DFT results

r2SCAN run on Mo₃Nb₂ (#123) finished: unscreened plasma energy of free electrons = 7.70 eV, least unscreened plasma energy over polarisations = 7.22 eV, lowest plasmon = 11.05 eV, plasmonic quality −ε1/ε2 at 633 nm = 0.16, sunlight absorbed by an opaque piece = 33 %, daylight through a 10 nm film = 18 %
r2SCAN run on Al₂InCa₈ (#71) finished: quadrupole coupling size (Al) = 3.60 MHz, highest NQR line (Al) = 0.955 MHz
LAK run on Al₃NiHf₂ (#166), neutral Hf monovacancy, 24-atom cell, from the pure elements (remark: doubtful: it includes the strain energy of another functional's geometry) finished: defect formation energy = 2.65 eV
HSE06 run on HfS₃ (#11), Hf monovacancy finished: transition level above valence band (-1/-2) = 1.39 eV, transition level below conduction band (-1/-2) = 0.58 eV
r2SCAN run on MnNdGeH (#129) finished: mean Bader basin volume (Nd) = 19.4 Å³, mean Bader basin volume (Mn) = 14.3 Å³, mean Bader basin volume (Ge) = 24.9 Å³, mean Bader basin volume (H) = 8.2 Å³
HSE06 + SOC run on C₂H₂BrN₃Zn (#14), conduction electrons finished: Seebeck coefficient at 300 K (doping 1e+18 per cm³) = -673 μV/K, Seebeck coefficient at 300 K (doping 1e+19 per cm³) = -475 μV/K, Seebeck coefficient at 300 K (doping 1e+20 per cm³) = -280 μV/K, Seebeck coefficient at 300 K (doping 1e+21 per cm³) = -103 μV/K
r2SCAN run on Ba4Zr3O10 (I4/mmm), at 300 K finished: lattice thermal conductivity = 3.0 W/(m K), isotopically pure lattice thermal conductivity = 3.0 W/(m K), lattice thermal conductivity in 100 nm grains = 2.6 W/(m K), lattice thermal diffusivity = 1.4 mm²/s, isochoric heat capacity = 2.23 MJ/(m³ K), heat capacity weighted anharmonic linewidth percent of frequency = 4.7
HSE06 + SOC run on In0.375Al0.3125Ga0.3125P/GaAs0.5625P0.4375 on GaAs(001) finished: hole barrier from the first layer into the second = -0.516 eV, calculated first layer's gap = 2.097 eV, calculated second layer's gap = 1.672 eV
r2SCAN shifted to the HSE06 gap run on NaInAsO₄F (#15) finished: refractive index at long wavelengths = 1.67, electronic permittivity = 2.78, refractive index at 589 nm = 1.69, birefringence at long wavelengths = 0.026, birefringence at 589 nm = 0.028, Abbe number = 48
r2SCAN run on Cu₆HfY (#25) (remark: metallic, and in good metals electrons carry most of the heat) finished: bulk over shear modulus = 3.44, longitudinal sound speed = 4.17 km/s, transverse sound speed = 1.91 km/s, mean sound speed = 2.15 km/s, Debye temperature = 260 K, minimum lattice thermal conductivity = 0.73 W/(m K)
r2SCAN shifted to the HSE06 gap run on Dy₂SrS₄ (#62) finished: refractive index at long wavelengths = 2.34, electronic permittivity = 5.47, refractive index at 589 nm = 2.46, birefringence at long wavelengths = 0.053, birefringence at 589 nm = 0.065, onset of direct absorption at 1 per μm = 3.44 eV
r2SCAN run on Rh/InGaP₂(110) Schottky contact finished: interface energy = -1.76 J/m²
HLE17 run on Hf₅S₈Se₂ (#156), neutral Se monovacancy (site 2 of 2), 45-atom cell (remark: doubtful: the moment doesn't fit the electron count, so bands are partly filled on this k-mesh) finished: calculated widest gap near the Fermi level = 0.513 eV, calculated gap between filled and empty levels = 0.000 eV [expt.: undoped HfS1.6Se0.4 (alloy, P-3m1): band gap = 1.73 eV (300 K, optical absorption edge)]
r2SCAN run on CrVTa (#74) finished: nearest neighbours (Cr–Cr) = 2.45 Å, nearest neighbours (V–Cr) = 2.47 Å, nearest neighbours (Ta–Cr) = 2.88 Å
r2SCAN+DMFT at 600 K with a fixed double counting, paramagnetic run on Ni₂Fe₅ (#139) finished: paramagnet's gap by DMFT = 0.0 eV, largest instantaneous local moment along one axis by DMFT = 2.53 μB, paramagnet's largest lasting local moment along one axis by DMFT = 2.14 μB
r2SCAN+rVV10 run on LaSCl (#14) finished: mean electron mass = 2.10 electron masses
r2SCAN run on Sc2TiRu2 (Cmmm) finished: electrons per atom (filled shells, Sc 3d) = 1.8, band centre from the Fermi level (filled shells, Sc 3d) = -1.73 eV, electrons per atom (filled shells, Ti 3d) = 2.7, band centre from the Fermi level (filled shells, Ti 3d) = -2.49 eV, electrons per atom (filled shells, Ru 4d) = 7.4, band centre from the Fermi level (filled shells, Ru 4d) = -2.49 eV
r2SCAN+D3(BJ) run on C₃₈H₂₂ (#14), at 0.5 GPa finished: calculated smallest direct gap = 1.467 eV
r2SCAN+U shifted to the HSE06 gap run on CrK₃F₆ (#225) finished: onset of direct absorption at 10 per μm = 8.99 eV, direct absorption at 589 nm = 0.00 per μm, efficiency of an ideal solar cell 0.5 μm thick by direct absorption = 0.0 %
r2SCAN run on Al₂Ni₄La₃(1 0 0) surface (#12), terminated by half a plane of La, with Ni beneath finished: surface energy = 1.05 J/m²
r2SCAN run on Sn₂FeZr (#63) finished: density = 8.11 g/cm³, energy above competing phases = 228 meV/atom, cohesive energy = 4.32 eV/atom, states at Fermi level = 0.40 per eV per atom
r2SCAN run on Na3AlH6 (Fm-3m) finished: nearest neighbours (Al–H) = 1.74 Å, nearest neighbours (Na–H) = 2.11 Å
r2SCAN run on ZrHf₂Sc₂ (#166) finished: states at the Fermi level per eV per atom of its element (Sc 3d) = 1.00, states at the Fermi level per eV per atom of its element (Hf 5d) = 1.02, states at the Fermi level per eV per atom of its element (Zr 4d) = 1.29
PET-MAD-S 1.6 (machine-learned potential) run on PtSn4 (Ccce) finished: energy of formation = -0.22 eV per atom